First-principles data

crystal & symmetry & system & theory & remark & result & observed \\
\hline
C1 Cl2 N2 Sr2 & No. 12 & Sr self-interstitial (Sr$_{i}$) & r²SCAN with HSE06 band edges & further charges may be stable & transition level above valence band (+2/0) 3.93 eV; transition level below conduction band (+2/0) 1.54 eV & - \\
Na2GeTeO6 & P-31c & at 300 K & r2SCAN & - & lattice thermal conductivity within one 100 nm grain (a) 7.2 W/(m K); lattice thermal conductivity within one 100 nm grain (b) 7.2 W/(m K); lattice thermal conductivity within one 100 nm grain (c) 2.2 W/(m K) & - \\
CuSc2InS4 & Cmcm & - & HSE06 & - & calculated band gap 0.75 eV & - \\
marcasite-type RuSb$_{2}$ & No. 58 & - & r2SCAN & - & calculated least direct gap with spin-orbit coupling 0.61 eV & smallest direct gap = 0.79 eV (orthorhombic marcasite-type, single crystal, along c, infrared reflectivity) \\
MnP-type NiSi & No. 62 & - & OFR2 & - & density of states within about 0.2 eV of the Fermi level 0.276 states/eV per atom & - \\
La8Sn5Sb & I-4 & - & r2SCAN & - & elastic constant (C16) -0.3 GPa & - \\
F1 K2 O2 Rh1 & No. 164 & - & HSE06+BSE & - & energy of the lowest bright exciton 2.845 eV & - \\
Al9 Ca3 Ga2 & No. 71 & - & r2SCAN & - & elastic constant (C44) 38.4 GPa; elastic constant (C55) 34.9 GPa; elastic constant (C66) 29.3 GPa & - \\
Cr6 Fe1 Mn1 & No. 123 & - & r2SCAN & - & reflectance (450 nm) 53 %; reflectance (550 nm) 53 %; reflectance (633 nm) 52 %; reflectance (650 nm) 53 % & - \\
N1 Nb2 & No. 123 & - & r2SCAN & - & density 8.13 g/cm³; cohesive energy 6.77 eV/atom; states at Fermi level 0.777 per eV per atom & N1 Nb2 (hexagonal, P63/mmc): density = 8.31 g/cm³ (theoretical (X-ray) density) \\
As2 Ge1 Rb2 & No. 72 & neutral As vacancy (V$_{As}$), 30-atom supercell, elemental reference states & AM05 & doubtful: it includes the strain energy of another functional's geometry & formation energy 1.49 eV & - \\
zinc-blende CdTe & - & - & PBE0 & - & calculated band gap 2.09 eV & band gap = 1.4 eV (zincblende) \\
Cd1 Na1 S3 Sb1 & No. 15 & - & r2SCAN & - & shear modulus 15.0 GPa; Young's modulus 37.0 GPa; Poisson ratio 0.24; density 4.15 g/cm³; hydrostatic bulk modulus 22.4 GPa; universal anisotropy index 0.21 & Cd1 Na1 S3 Sb1 (monoclinic): density = 4.23 g/cm³ (X-ray density from unit cell) \\
ordered Sr$_{3}$As$_{1.5}$P$_{0.5}$ & No. 14 & - & r²SCAN+rVV10 & - & energy above hull 50 meV/atom; cohesive energy 3.72 eV/atom; density 3.79 g/cm³ & - \\
Er1 S4 Sm1 Tl2 & No. 10 & - & r²SCAN+rVV10 & - & volume 26.0 Å³/atom & - \\
Ag2 Al2 La1 & No. 139 & at a pressure of 3 GPa & HSEsol & - & lowest optical phonon at the zone centre (negative if imaginary) 61.80 cm⁻¹ & - \\
La8CoNiRh2 & Cmmm & - & r2SCAN & - & interband ε2 (3 eV) 13; interband ε2 (5 eV) 5.5 & - \\
Cl1 Cs1 O3 U1 & No. 11 & - & r2SCAN & - & elastic constant (C11) 50.3 GPa; elastic constant (C12) 18.8 GPa; elastic constant (C13) 11.6 GPa; elastic constant (C22) 96.4 GPa; elastic constant (C23) 9.1 GPa; elastic constant (C33) 28.4 GPa & - \\
Ni1 Pd4 & No. 87 & - & PBEsol+DMFT & - & largest lasting moment of a d shell in the paramagnet 0.789 μB; largest instantaneous moment of a d shell 1.056 μB & - \\
amorphous Al0.6Si0.4O1.03N0.44 on GaN & - & - & r²SCAN with hybrid band edges & a learned potential made the glass; this method failed a lab check: barrier for electrons & electron barrier 2.522 eV & - \\
Mn1 O6 Sr2 W1 & No. 14 & +2.4% equibiaxial strain in (100) & HSE06 & not the ground state & net magnetic moment 0.50 μB/atom & - \\
Au2 Ga2 Mg1 Sr1 & No. 164 & - & r2SCAN & - & states at Fermi level with spin-orbit coupling 0.32 per eV per atom & - \\
Rb2SrAg2H6 & R-3m & - & r2SCAN & - & energy above hull 50 meV/atom; cohesive energy 2.32 eV/atom; density 3.74 g/cm³ & - \\
Co4Ga3Al & P4/mmm & - & PBEsol & without LO-TO splitting & highest zone-center phonon frequency 369 cm-1 & - \\
F1 O1 Y1 & - & Si–vacancy pair moving on the Y sublattice, rhombohedral, q = -2 & RPA+ on r²SCAN's orbitals & this method missed its lab check & migration barrier (within the (0 0 1) plane) 3.13 eV & - \\
Ge2 Hf1 O8 Si1 & No. 47 & - & HSE06 & - & calculated band gap 3.55 eV & - \\
C$_{10}$H$_{9}$Br$_{4}$N$_{3}$Pt & No. 11 & - & r²SCAN+rVV10 & - & mean Bader charge (Pt) 0.90 e; mean Bader charge (C) 0.30 e; mean Bader charge (N) -1.28 e; mean Bader charge (H) 0.15 e; mean Bader charge (Br) -0.36 e & - \\
Ga3 Na3 O8 V1 & No. 12 & - & r²SCAN+U & - & energy above hull 56 meV/atom; density 4.65 g/cm³ & - \\
Fe1 Se4 Ta2 & No. 12 & - & r2SCAN & - & volume 19.6 Å³/atom & - \\
Ga1 H1 Si1 Sr1 & No. 156 & +1.2% equibiaxial strain in (10-10) & PBEsol & - & volume 18.6 Å³/atom & unstrained Ga1 H1 Si1 Sr1 (P3m1): volume = 19.00 Å³/atom (diffraction) \\
O12 W1 Y6 & No. 148 & -3% equibiaxial strain in (11-20) & r2SCAN & - & lowest optical phonon at the zone centre (negative if imaginary) 106.4 cm⁻¹; mean electronic relative permittivity 4.257; long-wavelength refractive index (mean over directions) 2.063 & - \\
LaLuO3 & Pnma & -3.6% biaxial strain in the (100) plane, other dimensions held & HSE06@PBE & doubtful: a single step from semilocal orbitals may not be sound here & calculated smallest direct gap 7.512 eV & LaLuO3 (Pnma): optical gap = 5.6 eV (at an unstated temperature, on a single crystal) \\